Crystal	Space group	Functional	Result	measured
antifluorite Mg2Ge	Fm-3m	LDA	lowest optical phonon at the zone centre (negative if imaginary) 222.1 cm⁻¹; mean linear thermal expansion coefficient at 300 K 15.02 10⁻⁶/K; mean Grüneisen parameter at 300 K 1.376; heat capacity at constant pressure at 300 K 70.38 J/(mol K); entropy at 298.15 K 87.30 J/(mol K)	linear thermal expansion coefficient 15 10⁻⁶/K (300 K, quoted from Chung et al.), Grüneisen parameter 1.46 (polycrystal, 295 K, macroscopic value from thermal expansion and calorimetry), heat capacity 69.62 J/(mol K) (300 K), standard entropy 86.7 J/(mol K) (298 K)
tetragonal Sc2AgAu2	P4/mbm	r2SCAN	energy above hull 47 meV/atom; cohesive energy 4.22 eV/atom; states at Fermi level 0.57 per eV per atom; unenhanced Sommerfeld coefficient 6.70 mJ/(mol K²); density 9.97 g/cm³; formation energy with spin-orbit coupling -0.704 eV/atom	-
rhombohedral MoAl4C3	R-3m	PET-MAD, harmonic, at constant volume, on a structure that the potential relaxed and DFT didn't	harmonic heat capacity at 298 K by a learned potential 140.8 J/(mol K)	-
monoclinic CaNi3ZnAl	P2/m	r2SCAN	energy above hull 43 meV/atom; cohesive energy 3.86 eV/atom; states at Fermi level 0.53 per eV per atom; unenhanced Sommerfeld coefficient 7.44 mJ/(mol K²); density 5.79 g/cm³	-
hexagonal ScZr5Ga3	P6_3/mcm	r2SCAN	energy above hull 43 meV/atom; cohesive energy 5.04 eV/atom; states at Fermi level 0.77 per eV per atom; unenhanced Sommerfeld coefficient 16.38 mJ/(mol K²); density 6.55 g/cm³	-
orthorhombic MgNiSiO4	Pnma	r²SCAN+U	isochoric heat capacity (50 K) 8.4 J/(mol K); isochoric heat capacity (100 K) 37.1 J/(mol K); isochoric heat capacity (200 K) 88.9 J/(mol K); isochoric heat capacity (298 K) 119.0 J/(mol K); isochoric heat capacity (600 K) 155.4 J/(mol K); isochoric heat capacity (1000 K) 167.3 J/(mol K)	-
cubic CuZr2Te4	Fd-3m	r²SCAN+rVV10	energy above hull 71 meV/atom; cohesive energy 4.57 eV/atom; states at Fermi level 0.54 per eV per atom; unenhanced Sommerfeld coefficient 8.96 mJ/(mol K²); density 6.35 g/cm³; formation energy with spin-orbit coupling -0.827 eV/atom	-
orthorhombic Ba2LaCu4O8	Cmmm	r2SCAN	energy above hull 0.0 meV/atom; cohesive energy 4.96 eV/atom; states at Fermi level 0.14 per eV per atom; unenhanced Sommerfeld coefficient 5.0 mJ/(mol K²); density 6.32 g/cm³	-
monoclinic CuAsOSe	P2_1	r2SCAN	isochoric heat capacity (50 K) 33.6 J/(mol K); isochoric heat capacity (100 K) 58.8 J/(mol K); isochoric heat capacity (200 K) 79.6 J/(mol K); isochoric heat capacity (298 K) 88.0 J/(mol K); isochoric heat capacity (600 K) 96.4 J/(mol K); isochoric heat capacity (1000 K) 98.4 J/(mol K)	-
orthorhombic CuRh3O6	Cmmm	r2SCAN	energy above hull 69 meV/atom; cohesive energy 4.55 eV/atom; states at Fermi level 0.43 per eV per atom; unenhanced Sommerfeld coefficient 10.2 mJ/(mol K²); density 7.16 g/cm³	-
tetragonal Ba2CrO4	I4/mmm	PBEsol+DMFT	electronic heat capacity coefficient γ 87.99 mJ/(mol K²)	-
monoclinic Ag8In8OTe7Se8	C2	r²SCAN, harmonic	ratio of the lowest phonon gap's upper edge to its lower (1 if there is no gap) by r2SCAN 1.14; zero-point energy by r2SCAN 21.7 meV per atom; vibrational entropy at 298 K by r2SCAN 1459 J/(mol K)	-
tetragonal Cu4Zn	I4/m	r²SCAN, quasi-harmonic to first order, at constant pressure, with the electrons' part, if any	heat capacity at constant pressure at 300 K by r2SCAN 123.0 J/(mol K)	-
orthorhombic CrFe2B4	Immm	r2SCAN	energy above hull 10 meV/atom; cohesive energy 5.66 eV/atom; states at Fermi level 0.29 per eV per atom; unenhanced Sommerfeld coefficient 4.76 mJ/(mol K²); density 6.24 g/cm³	-
trigonal Sr2AlGe3	P3m1	r²SCAN, harmonic, at constant volume	harmonic heat capacity at 298 K by r2SCAN 141.6 J/(mol K)	-
tetragonal ScNb2Ni9	P4/mmm	r2SCAN	energy above hull 64 meV/atom; cohesive energy 5.15 eV/atom; states at Fermi level 1.10 per eV per atom; unenhanced Sommerfeld coefficient 31.1 mJ/(mol K²); density 8.62 g/cm³	-
Mg9Zn2As4Te5	R-3m	r²SCAN+rVV10, harmonic	ratio of the lowest phonon gap's upper edge to its lower (1 if there is no gap) by r2SCAN 1; zero-point energy by r2SCAN 28.9 meV per atom; vibrational entropy at 298 K by r2SCAN 714 J/(mol K)	-
BaMg2O3	Immm	PBEsol	lowest optical phonon at the zone centre (negative if imaginary) 104.5 cm⁻¹; mean linear thermal expansion coefficient at 300 K 11.40 10⁻⁶/K; mean Grüneisen parameter at 300 K 1.542; heat capacity at constant pressure at 300 K 122.64 J/(mol K); entropy at 298.15 K 124.14 J/(mol K)	-
monoclinic Rb3AcTh2Te6	C2/m	r²SCAN+rVV10	energy above hull 44 meV/atom; cohesive energy 4.33 eV/atom; states at Fermi level 0.59 per eV per atom; unenhanced Sommerfeld coefficient 16.7 mJ/(mol K²); density 6.04 g/cm³; formation energy with spin-orbit coupling -1.482 eV/atom	-
MoGa12	Im-3	PBEsol+DMFT	electronic heat capacity coefficient γ 6.36 mJ/(mol K²)	-
orthorhombic CaAl2Se2S2	Cccm	r2SCAN	vibrational entropy (50 K) 21.7 J/(mol K); vibrational entropy (100 K) 67.9 J/(mol K); vibrational entropy (200 K) 148.4 J/(mol K); vibrational entropy (298 K) 207.2 J/(mol K); vibrational entropy (600 K) 322.0 J/(mol K); vibrational entropy (1000 K) 409.5 J/(mol K)	-
tetragonal Ca6AuIn2	P4_2/mnm	r2SCAN	energy above hull 17 meV/atom; cohesive energy 2.83 eV/atom; states at Fermi level 0.33 per eV per atom; unenhanced Sommerfeld coefficient 7.11 mJ/(mol K²); density 3.95 g/cm³; formation energy with spin-orbit coupling -0.527 eV/atom	-
tetragonal Nb4W	I4/m	PBEsol+DMFT	electronic heat capacity coefficient γ 15.235 mJ/(mol K²)	-
rhombohedral La2CoGaO6	R-3	r²SCAN+U	isochoric heat capacity (50 K) 31 J/(mol K); isochoric heat capacity (100 K) 84 J/(mol K); isochoric heat capacity (200 K) 160 J/(mol K); isochoric heat capacity (298 K) 198 J/(mol K); isochoric heat capacity (600 K) 234 J/(mol K); isochoric heat capacity (1000 K) 244 J/(mol K)	-